Computed values

At the r²SCAN+rVV10 level, TaWIr$_6$ in P4/mmm, tetragonal shows a calculated electronic band gap of 0.0 eV. At the HSE12s level, α-diiron trioxide in R$\bar{3}$c, rhombohedral shows a calculated electronic band gap of 3.3 eV. When Fe2O3 (R-3c) is measured, the band gap is 2.0 eV (hematite (corundum type), literature experiment). At the DFT (r2SCAN) level, Ba$_2$Au$_2$Sn in Immm, orthorhombic shows a calculated electronic band gap of 0.0 eV. According to hybrid DFT (HSE06), MgGa$_2$Te$_3$Se in P1, triclinic has a calculated electronic band gap of 2.3 eV. According to OFR2, UCo$_2$ in Fd$\bar{3}$m, cubic has a calculated electronic band gap of 0.0 eV. Experiment gives it a band gap of 0 eV (a metal, no gap). At the DFT (r2SCAN) level, Sc$_2$Mg$_2$Cu in I4/mmm, tetragonal shows a calculated electronic band gap of 0.0 eV. According to HSE12s, NbMo$_2$Si$_6$ in C222, orthorhombic has a calculated electronic band gap of 0.0 eV. According to mBJ, Mn$_2$CoAl in F$\bar{4}$3m, cubic has a calculated electronic band gap of 0.0 eV. According to hybrid DFT (HSE06), BeCdZn2S4 in R3m (+3% biaxial strain in the (0001) plane) has a calculated electronic band gap of 2.9 eV. According to DFT (r2SCAN), Sn2Zn2SeTe3 in P3m1 has a calculated electronic band gap of 0.6 eV. At the hybrid DFT (HSE06) level, TlCoTc$_2$O$_8$ in C2/m, monoclinic shows a calculated electronic band gap of 0.0 eV. At the hybrid DFT (HSE06) level, C32H34Cl4O6W2 in P-1 shows a calculated electronic band gap of 3.0 eV. According to HSEsol, FrNbF$_6$ in R$\bar{3}$, rhombohedral has a calculated electronic band gap of 7.5 eV. According to hybrid DFT (HSE06), Ti$_3$Cu in P4/mmm, tetragonal has a calculated electronic band gap of 0.0 eV. At the hybrid DFT (HSE06) level, C$_7$H$_5$ClO$_3$ in P2$_1$/c, monoclinic shows a calculated electronic band gap of 3.6 eV. According to DFT-PBEsol, In$_4$Bi in P$\bar{3}$m1, trigonal has a calculated electronic band gap of 0.0 eV. At the DFT (r2SCAN) level, IrPd$_5$Zn$_6$ in Cmmm, orthorhombic shows a calculated electronic band gap of 0.0 eV. At the hybrid DFT (HSE06) level, SrLaAuSn in F-43m shows a calculated electronic band gap of 0.0 eV. According to hybrid DFT (HSE06), dirubidium hexafluoromanganate in Fm$\bar{3}$m, cubic has a calculated electronic band gap of 5.7 eV. According to GLLB-SC, Pb$_3$(B$_3$O$_7$)(NO$_3$) in Pnma, orthorhombic (r²SCAN-relaxed geometry) has a calculated electronic band gap of 4.8 eV. At the mBEEF level, Cs$_2$SrCdBr$_6$ in Fm$\bar{3}$m, cubic shows a calculated electronic band gap of 3.8 eV. According to hybrid DFT (HSE06), Y$_3$IrTe$_2$ in Immm, orthorhombic has a calculated electronic band gap of 0.0 eV. At the GW (G₀W₀@r²SCAN) level, ordered MgSe$_{0.5}$Te$_{0.5}$ in I$\bar{4}$2d, tetragonal (biaxially strained by +1.5% in the (100) plane, cell otherwise fixed) shows a calculated electronic band gap of 3.8 eV. According to PBEsol+DMFT, YTiCu$_2$ in P4/mmm, tetragonal has a calculated electronic band gap of 0.0 eV. At the vdW-DF-C09 level, dipotassium hexabromoosmate in C2/m, monoclinic shows a calculated electronic band gap of 0.0 eV. According to G₀W₀@HSE06, K4Ge(P2S6)2 in C2/c (on the r2SCAN+rVV10 structure) has a calculated electronic band gap of 4.2 eV. In the lab, K4Ge(P2S6)2 (monoclinic) shows a band gap of 3.0 eV (single crystal). According to DFT (r2SCAN), K3PaTa2O9 in P-3m1 has a calculated electronic band gap of 3.4 eV. According to DFT (r2SCAN), Nb$_8$Fe in Fmmm, orthorhombic (under 4 GPa pressure) has a calculated electronic band gap of 0.0 eV. According to DFT (r2SCAN), BaLa$_{47}$Ni$_{15}$C in Cm, monoclinic has a calculated electronic band gap of 0.0 eV. At the hybrid DFT (HSE06) level, Ba$_3$SnSi$_3$Se in R3c, rhombohedral shows a calculated electronic band gap of 1.5 eV. According to vdW-DF-cx, rock-salt praseodymium monoarsenide (remark: 4f levels left out) has a calculated electronic band gap of 0.0 eV. At the hybrid DFT (HSE06) level, CsKCaBr$_4$ in I4mm, tetragonal shows a calculated electronic band gap of 5.4 eV.